formula	space group	case	theory	remark	result	measured
trigonal RbNaPtF₆	P312	-	r2SCAN shifted to the HSE06 gap+SOC	-	onset of direct absorption at 1 per μm 5.53 eV; computed onset above band gap 0.72 eV; onset of direct absorption at 10 per μm 7.73 eV; direct absorption at 589 nm 0.00 per μm; efficiency of an ideal solar cell 0.5 μm thick by direct absorption 0.0 %	-
tetragonal Ba₂Sr₉Ca	P4/mmm	-	r²SCAN	-	density 2.64 g/cm³	-
rhombohedral calcium nitride chloride	R-3m	hole transport	r2SCAN+SOC	The holes are so heavy that they may hop rather than move in bands, which the calculation assumes	Seebeck coefficient at 300 K (doping 1e+18 per cm³) 846 μV/K; Seebeck coefficient at 300 K (doping 1e+19 per cm³) 647 μV/K; Seebeck coefficient at 300 K (doping 1e+20 per cm³) 449 μV/K; Seebeck coefficient at 300 K (doping 1e+21 per cm³) 251 μV/K	-
tetragonal KAg₂PS₄	I-42m	conduction electrons	r2SCAN+SOC	-	highest power factor over relaxation time (300 K) 2.1 ×10¹⁰ W/(m K² s); highest power factor over relaxation time (600 K) 9.2 ×10¹⁰ W/(m K² s); highest power factor over relaxation time (900 K) 21 ×10¹⁰ W/(m K² s)	-
hexagonal Gd2O2S	P-3m1	-	r²SCAN	-	computed band gap 3.24 eV	optical gap 4.6 eV (roughly, at an unstated temperature)
Pm-3n V3Sn(110) on F-43m BN(110)	-	-	r2SCAN+rVV10 with HSE06 band edges	this method failed a lab check: a barrier's change between two metals on one substrate	electron barrier 3.08 eV; hole barrier 2.71 eV	-
cubic Zr₆AuBi	Pm-3	-	r²SCAN	-	elastic constant (C11) 213 GPa; elastic constant (C12) 62.2 GPa; elastic constant (C44) 51.7 GPa	-
monoclinic AsOF	P2₁	-	r2SCAN and r2SCAN+rVV10	signs depend on the cell's orientation	Pockels coefficient (r32) -0.24 pm/V; Pockels coefficient (r61) -0.23 pm/V	-